Computed values

In experiments on TiCoSn (F-43m), a = 6.009 Å (diffraction). When TiCoSn [F-43m] is calculated with PBE+D3, the lattice constant a is 5.884 Å. We ran DFT-r2SCAN on orthorhombic MoSnSb [Fddd] and found that its plasma frequency is 2.98 eV, its rms Fermi velocity is 3.08 ×10⁵ m/s, its resistivity times mean free path is 19.0 ×10⁻¹⁶ Ω m², its lowest plasma frequency is 2.20 eV, its highest plasma frequency is 3.53 eV and its resistivity times mean free path along best axis is 14.4 ×10⁻¹⁶ Ω m². Measurements on unstrained VS2 (P-3m1) find a highest zone-centre phonon of 390 cm⁻¹ (powder, 5 K, far-infrared absorption in a CsI pellet). We ran HSE06+D3(BJ) on 1T-VS2 [P-3m1] (+1.2% uniaxial strain along [11-20]) (remark: without LO-TO splitting) and found that its top optical phonon is 439 cm-1. When neutral $\mathrm{V_{K}}$ in rhombohedral KNa$_2$Au$_3$As$_2$ [R$\bar{3}$m] (32-atom host supercell, chemical potentials taken from the elemental phases) is calculated with DFT (LDA) (remark: doubtful: it includes the strain energy of another functional's geometry), the defect formation energy is 2.49 eV.